Table 9. First ionization potential of some elements
Element	IE (eV)
manganese	7.43
iron	7.90
cobalt	7.88
nickel	7.64
copper	7.73
zinc	9.39